Calculated properties

| formula | symmetry | case | functional | remark | volume [Å³ per atom] | lab value |
|---|---|---|---|---|---|---|
| Cl1 Cs1 F8 H2 | P-1 | - | r²SCAN | - | 15.9 | - |
| Sn2SbAs | R-3m | - | r2SCAN+rVV10 | - | 26.6 | - |
| C34H42N6NiS4 | P-1 | 1 GPa | DFT-LDA | doubtful: the cell isn't fully relaxed | 8.6 | C34H42N6NiS4 (P-1) at ambient pressure: volume 10.96 Å³/atom (296 K, diffraction) |
| Be5 Cu1 Hf3 | Cmc21 | - | r²SCAN | - | 13.4 | - |